First-principles data

With r2SCAN, we obtain for the LaBeSi (11-24) surface (No. 194) an electron work function of 3.25 eV.

Calculations on MnMo<sub>6</sub>Te<sub>6</sub> (No. 12) with r2SCAN+rVV10 yield a N(E<sub>F</sub>) of 0.12 per eV per atom.

Calculations on delafossite CuRhO<sub>2</sub> (No. 166) with r2SCAN with spin–orbit coupling (remark: The undoped crystal's own electrons and holes change the coefficient by 10 μV/K or more up to 10¹⁹ per cm³ at 900 K, and the second set's often at heavier doping and lower temperature too. Those values, of which some even have their sign reversed, hang on the gap, and on giving electrons and holes the same relaxation time. r2SCAN usually makes a gap too narrow. HSE06 gives these bands a gap of 2.26 eV) yield an intrinsic Seebeck coefficient along the a axis at 600 K of -431 μV K⁻¹, an intrinsic Seebeck coefficient along the a axis at 900 K of -308 μV K⁻¹, a S<sub>c</sub> (undoped, 600 K) of -812 μV K⁻¹ and a S<sub>c</sub> (undoped, 900 K) of -578 μV K⁻¹.

With HSE06, we obtain for Cs2CdBr (Cmcm) a N(E) within ~0.4 eV of E<sub>F</sub> of 0.384 states/eV per atom.

Calculations on amorphous Si59C41 at 2.500 g/cm³ with r2SCAN+rVV10 (remark: a learned potential made the glass) yield an isochoric specific heat capacity from harmonic phonons at 500 K of 0.974 J/g·K and an isochoric specific heat capacity from harmonic phonons at 600 K of 1.02 J/g·K.

Calculations on Ho3Ag4Sn4 (Immm) with r2SCAN (remark: has imaginary modes) yield a maximum phonon frequency of 194 cm^-1.

With r2SCAN+rVV10 shifted to the HSE06 gap, we obtain for C<sub>30</sub>H<sub>46</sub> (No. 2) a zero-frequency electronic refractive index of 1.67, an ion-clamped dielectric constant of 2.78, a real refractive index (589 nm) of 1.69, a birefringence in the long-wavelength limit of 0.103, a Δn at 589 nm of 0.118 and an Abbe no. of 41.

With HSE06 with spin–orbit coupling, we obtain for p-type carriers in Rb<sub>2</sub>CuCl<sub>3</sub> (No. 62) (remark: The holes are so heavy that they may hop rather than move in bands, which the calculation assumes) a thermopower S with 1e+18 carriers/cm³ at 600 K of 814 μV K⁻¹, a thermopower S with 1e+19 carriers/cm³ at 600 K of 615 μV K⁻¹, a thermopower S with 1e+20 carriers/cm³ at 600 K of 417 μV K⁻¹ and a thermopower S with 1e+21 carriers/cm³ at 600 K of 219 μV K⁻¹.

Calculations on MgCd2O3 (Cc) with r2SCAN yield an electric field gradient V<sub>zz</sub> at Mg of -0.25 ×10²¹ V/m², an asymmetry parameter η of the Mg EFG tensor of 0.28, a magnitude of C<sub>Q</sub>(Mg) of 1.21 MHz and a highest Mg NQR frequency of 0.359 MHz.

With r2SCAN, we obtain for ZrW<sub>3</sub>N<sub>4</sub> (No. 221) a calculated density of 13.73 g/cm^3, a cohesive energy of the solid of 6.37 eV/atom and a total DOS at the Fermi energy of 0.57 per eV per atom.

With r2SCAN, we obtain for Ca<sub>6</sub>Ga<sub>2</sub>Al (No. 71) a V/N of 31.0 Å3/atom.

With r2SCAN, we obtain for Sc<sub>5</sub>Ge<sub>3</sub> (No. 193) a root-mean-square displacement of Sc along one axis at 0 K of 0.046 Å and a root-mean-square displacement of Ge along one axis at 0 K of 0.041 Å.

In the lab, NiSi (Pnma) shows a volume of 12.15 Å³/atom (diffraction). Calculations on B20 NiSi with optB88-vdW yield a V/N of 11.8 Å3/atom.

With r2SCAN, we obtain for LaNiGe<sub>3</sub> (No. 107) an E<sub>form</sub> of -0.64 eV/atom.

With MACE-MPA-0 (machine-learned potential), we obtain for Sc2TiZn3 (Cmmm) (remark: without LO-TO splitting) a highest-frequency Γ mode without LO–TO splitting of 216 cm^-1.

With r2SCAN, we obtain for La2FeCoGe2C (Cm) a N(E<sub>F</sub>) of 0.32 per eV per atom.

Calculations on Cs2Li2PuS4 (C2/m) with r2SCAN+rVV10 yield an occupied S 3p band center relative to the valence band maximum of -1.64 eV.

With r2SCAN, we obtain for Sr<sub>2</sub>RhCuAl<sub>4</sub> (No. 38) an ε<sub>1</sub> at 633 nm of -5.5 and an imaginary part of the dielectric constant at a wavelength of 633 nm of 9.5.

Calculations on Mg2ZnSnO4 (C2/m) with PBEsol (remark: doubtful: it relaxed to a cell whose proportions differ from the given one's by over 8%) yield a longitudinal wave speed c<sub>L</sub> in a polycrystal of 6.030 km s⁻¹, a transverse sound velocity v<sub>t</sub> of the polycrystalline aggregate of 3.027 km s⁻¹ and a Debye characteristic temperature from elastic data of 451.8 K.

Calculations on MnV2TeO7 (P-1) with r2SCAN+U yield a specific heat c<sub>v</sub> at 298 K of 0.517 J/g·K.

Calculations on La<sub>14</sub>YAl (No. 123) with r2SCAN yield an electric field gradient V<sub>zz</sub> at Al of -0.41 ×10²¹ V/m², an asymmetry parameter η of the Al EFG tensor of 0.00, a magnitude of C<sub>Q</sub>(Al) of 1.44 MHz and a highest Al NQR frequency of 0.433 MHz.

With PBEsol, we obtain for La<sub>2</sub>LuScO<sub>6</sub> (No. 14) an E<sub>form</sub> of -3.57 eV/atom.

Calculations on CdIrNiGa (No. 216) with r2SCAN yield a minimum optical phonon frequency ω<sub>min</sub> at the Γ point (imaginary modes negative) of 127.1 cm^-1.

With r2SCAN+U, we obtain for BaFe<sub>2</sub>IrO<sub>6</sub>(O<sub>2</sub>) (No. 12) a nearest-neighbour O–O distance of 1.46 Å, a nearest-neighbour Fe–O distance of 1.90 Å, a nearest-neighbour Ir–O distance of 1.92 Å and a nearest-neighbour Ba–O distance of 2.63 Å.

With diffusion Monte Carlo on cohesion (with LDA's fixed nodes), we obtain for KSbTeO<sub>6</sub> (No. 163) an E<sub>coh</sub> (DMC) of 3.90 eV/atom.

Calculations on WPt<sub>2</sub>Cu (No. 123) (+1.5% (100) biaxial strain, out-of-plane dimension fixed) with HSE06 yield a minimum optical phonon frequency ω<sub>min</sub> at the Γ point (imaginary modes negative) of 97.47 cm^-1.

Calculations on a film of rhombohedral Y<sub>2</sub>C(0001) on cubic Cs<sub>2</sub>SnCl<sub>6</sub>(111) with r2SCAN+rVV10 (remark: this method failed a lab check: work of separation) yield a W<sub>sep</sub> of 2.58 J m-2.

With r2SCAN+U with independent particles and HSE06's gap, at long wavelengths, we obtain for LaMoO<sub>3</sub> (No. 62) (gap: HSE06, wavelength: 589, thickness: 500) a static refractive index in the independent-particle approximation of 2.33 and a Δn(ω→0) in the IPA of 0.039.

Calculations on InAlS<sub>3</sub> (No. 161) with MACE-MPA-0 (machine-learned potential) yield a single-crystal elastic constant C44 of 25.19 GPa, a polycrystalline Poisson's ratio ν (Hill average) of 0.327, a longitudinal wave speed c<sub>L</sub> in a polycrystal of 5.554 km s⁻¹, a transverse sound velocity v<sub>t</sub> of the polycrystalline aggregate of 2.818 km s⁻¹ and a Debye characteristic temperature from elastic data of 347.3 K.

Calculations on MgAl<sub>10</sub>N<sub>2</sub>O<sub>19</sub> (No. 12) with r2SCAN+rVV10 yield a calculated density of 3.35 g/cm^3, a signed distance to the hull of all other phases (positive above) of 133 meV/atom and a cohesive energy of the solid of 5.97 eV/atom.

With r2SCAN, we obtain for Hf2Te (C2/m) (at 600 K) (remark: metallic, and in good metals electrons carry most of the heat; by r2SCAN, their part is 6.3 W/(m K) at 300 K; the lattice part leaves out scattering by electrons, so may be too high) a κ<sub>L</sub>,a of 1.4 W/mK, a b-axis lattice thermal conductivity of 2.1 W/mK and a lattice thermal conductivity along the c axis of 1.6 W/mK.

Calculations on Zn<sub>2</sub>AuGaTe<sub>4</sub> (No. 121) with r2SCAN+rVV10 yield a root-mean-square displacement of Zn along one axis at 298 K of 0.130 Å, a root-mean-square displacement of Au along one axis at 298 K of 0.166 Å, a root-mean-square displacement of Ga along one axis at 298 K of 0.113 Å and a root-mean-square displacement of Te along one axis at 298 K of 0.111 Å.